Simulation summary

Formula	Space group	Case	Method	Remark	Result	experimental value
PuAu2Zn3	#191	-	r²SCAN	-	width of the energy range where the principal components of Re ε differ in sign 0.00 eV; average interband ε₂ between 800 and 2500 nm 44	-
LaGeSi	#119	-	r²SCAN	-	avg. Bader vol. (La) 22.9 Å^3; avg. Bader vol. (Ge) 23.8 Å^3; avg. Bader vol. (Si) 22.2 Å^3	-
melt-quenched amorphous Si0.51Ta0.32Al0.17O1.148N0.618	-	-	a learned potential	-	density ρ 4.567 g/cc; number density of atoms 73.276 atoms/nm³; mean coordination number (CN) of cations 4.380	-
(001) LaPtAl surface	#62	terminated by Al over Pt	r²SCAN	-	vacuum work function 3.8 eV	-
MgCdHg2S4	#8	-	HSE	-	theoretical band gap 1.4 eV	-
CaCu2Zn2	#139	-	r²SCAN	-	absorption cross section per unit volume of a small sphere in water from 400 to 700 nm 23 μm²/μm³; absorption cross section per unit volume of a small sphere in water from 700 to 1350 nm 2.1 μm²/μm³	-
orthorhombic PtGe(001) on top of cubic ZrOS(100)	-	-	r2SCAN+rVV10	-	shortest film–substrate distance 1.89 Å; interface dipole 1.49 eV	-
gallium monosulfide	#12	-	HSE06+D3	-	mean atomic volume 21 Å3/atom	GaS (P63/mmc): volume 21.57 Å³/atom (diffraction)
wurtzite GaN	P63mc	Al on Ga's site next to a vacancy of N	HSE	-	complex binding energy for p-type limit, E_F = E_v (positive means attraction) -0.15 eV; complex binding energy for E_F = E_v + E_g/2 (positive means attraction) -0.34 eV; complex binding energy for n-type limit, E_F = E_c (positive means attraction) -0.43 eV; complex binding energy for neutral pair from neutral constituents (positive means attraction) -0.43 eV	-
Pb2Cd2SeSTe2	#6	-	HSE	-	mean atomic volume 28 Å3/atom	-
ScInN2	#99	-	GGA-PBEsol	-	C13 129.8 GPa; C33 314.1 GPa; C44 133.4 GPa; Voigt-Reuss-Hill Poisson ratio ν_VRH 0.241; longitudinal sound velocity v_l (polycrystalline) 7.372 km/s; polycrystalline shear wave velocity 4.306 km/s	-
BiInSe3	#36	electron carriers	HSE06 + spin-orbit coupling	-	thermopower at 900 K for a doping level of 1e+18 cm⁻³ -552 μV K⁻¹; thermopower at 900 K for a doping level of 1e+19 cm⁻³ -362 μV K⁻¹; thermopower at 900 K for a doping level of 1e+20 cm⁻³ -203 μV K⁻¹; thermopower at 900 K for a doping level of 1e+21 cm⁻³ -103 μV K⁻¹	-
ScZrS	#129	-	r²SCAN	-	electron occupation of the 3d subshell per scandium atom 1.8; centre of gravity of the occupied Sc 3d states with respect to the Fermi energy -2.72 eV; electron occupation of the 4d subshell per zirconium atom 3.2; centre of gravity of the occupied Zr 4d states with respect to the Fermi energy -1.19 eV; electron occupation of the 3p subshell per sulfur atom 4.8; centre of gravity of the occupied S 3p states with respect to the Fermi energy -5.00 eV	-
InGaThBr6	#163	-	r2SCAN+rVV10	-	density of states effective mass for electrons 20 m₀; effective density of states in the conduction band at 300 K 2.3e+21 per cm³; energy difference between the first and second conduction bands 0.00 eV; effective mass of holes 1.1 m₀; valence-band density-of-states effective mass 1.2 m₀; effective density of states in the valence band at 300 K 3.2e+19 per cm³	-
pyrargyrite (silver orthothioantimonite)	-	-	r2SCAN + spin-orbit coupling	-	thermopower S (undoped, T = 600 K) -63 μV K⁻¹; thermopower S (undoped, T = 900 K) -9 μV K⁻¹	-
SrLuPt2Ga2	#164	-	MACE-MPA-0 (machine-learned potential)	-	isotropic shear modulus μ (Hill approximation) 31.91 GPa; modulus of elasticity (Hill average) 83.82 GPa; C11 145.7 GPa; C12 77.52 GPa; C13 43.03 GPa; C33 90.33 GPa	-
(C6H18N2)Cl2	#2	-	r2SCAN+rVV10	-	splitting of the top two valence bands 0.00 eV	-
C7H5MnNO5	#14	-	r2SCAN+rVV10	-	largest sphere-integrated spin magnetic moment 4.19 μ_B; energy of the most stable non-altermagnetic spin configuration with respect to the most stable altermagnetic one -0.5 meV per magnetic atom	-
mohite (dicopper tin trisulfide)	-	-	r²SCAN	may be too low, without LO-TO splitting	highest phonon frequency ω_max 360 1/cm	-
InNbO3	R-3	-	r²SCAN	-	density ρ 4.81 g/cc; energy relative to the most stable decomposition products 60 meV per atom; cohesive energy E_c 5.75 eV atom⁻¹	-
(001) TaNi5Te2 surface	#139	ISPIN = 1	r2SCAN+rVV10	-	vacuum work function 4.8 eV	-
HfVO4	#113	in the HfNbO4 lattice	HSEsol	-	maximum local spin moment 1.009 μ_B	-
C8H10N2O6	#1	+2.4% strain applied along the [100] axis	M11	-	theoretical band gap 9.8 eV	-
CaSO4·2H2O	C2/c	electrons	r2SCAN + spin-orbit coupling	-	thermopower at 600 K for a doping level of 1e+18 cm⁻³ -505 μV K⁻¹; thermopower at 600 K for a doping level of 1e+19 cm⁻³ -310 μV K⁻¹; thermopower at 600 K for a doping level of 1e+20 cm⁻³ -133 μV K⁻¹	-
(10-11) Ta2Nb2C3 surface	#166	10.7-Å-thick slab	PET-OMAD-S (machine-learned potential)	doubtful: the cells may differ in a second way, such as a distortion that only some of them made, so their differences needn't come from the stated change	surface energy γ 3.1 J/m2	-
MgMoF5	C2/c	-	r2SCAN+U	-	E(VB) − E(VB−1) in the spin channel of the valence-band maximum 0.28 eV	-
MgZnS2	R3m	-4.5% biaxial strain in the (0001) plane, other dimensions held	DSH	-	theoretical band gap 4.7 eV	-
face-centered cubic Ag(111) on top of trigonal BaMg2P2(0001)	-	-	r2SCAN+rVV10	-	shortest film–substrate distance 2.65 Å; interface dipole 1.32 eV	-
TaPd4Cu5	P-1	-	r²SCAN	-	Cu–Cu nearest-neighbor distance 2.59 Å; first-neighbor distance r(Ta–Pd) 2.59 Å; first-neighbor distance r(Pd–Cu) 2.62 Å	-
MgFeInO4	#11	-	r2SCAN+U	-	enthalpy of formation -2.2 eV atom⁻¹	-
Ag3HfF7	Cm	-	GW (G₀W₀@r2SCAN)	-	theoretical minimum vertical gap between the valence and conduction bands 4.47 eV; QP weight at the VBM 0.76; quasiparticle residue at the bottom of the conduction band 0.84; theoretical band gap including spin-orbit coupling 4.36 eV; theoretical spin-orbit-corrected direct band-gap energy 4.39 eV	-
FeTi5N6	#12	-	r²SCAN	-	worst-axis resistivity scaling figure of merit ρ_0 × λ 15.6 ×10⁻¹⁶ Ω m²; spin polarization of the current -8 %	-